compound; symmetry; expt.; method; result
Ag2In2SeS3; C2; -; hybrid DFT (HSE06); theoretical least direct gap 1.34 eV
Al5As3Se3; Pmm2; -; hybrid DFT (HSE06); "theoretical least direct gap 2.07 eV; theoretical band gap with spin-orbit coupling 2.06 eV"
Y3BiO7; No. 63; -; hybrid DFT (HSE06); "theoretical least direct gap 3.11 eV; theoretical band gap with spin-orbit coupling 2.92 eV; theoretical least direct gap with spin-orbit coupling 3.15 eV"
NiSeO2; No. 1; -; hybrid DFT (HSE06); theoretical least direct gap 2.40 eV
BaZrV2O8; No. 164; -; DFT (r2SCAN); theoretical least direct gap 3.44 eV
lithium disilicate; No. 60; -; hybrid DFT (HSE06); "theoretical least direct gap 7.41 eV; theoretical band gap with spin-orbit coupling 7.27 eV"
LiMgSb; No. 129; -; hybrid DFT (HSE06); theoretical least direct gap 1.43 eV
KAuSe; No. 63; -; r²SCAN+rVV10; "theoretical least direct gap 2.50 eV; theoretical band gap with spin-orbit coupling 2.07 eV"
MnN2Cl2; No. 12; -; hybrid DFT (HSE06); theoretical least direct gap 5.24 eV
Ca5Cu2Rh2O12; No. 1; -; hybrid DFT (HSE06); theoretical least direct gap 1.29 eV
alpha-tellurium dioxide; No. 92; smallest direct gap 3.79 eV (alpha-TeO2 (paratellurite), powder, diffuse reflectance spectroscopy); hybrid DFT (HSE06); theoretical least direct gap 4.20 eV
ilmenite cadmium metastannate; -; band gap 3.07 eV (ilmenite); hybrid DFT (HSE06); theoretical least direct gap 2.87 eV